## Cu2Sb-type MnAlGe (P4/nmm)
PBEsol results
electron-phonon resistivity at 300 K: 43.0 μΩ·cm
measured: resistivity = 148 μΩ cm (in the basal plane, 300 K, four-probe)

## Ba5SnS6 (C2/m)
r2SCAN+rVV10 results
Sn–S nearest-neighbor distance: 3.06 angstrom
Ba–S nearest-neighbor distance: 3.14 angstrom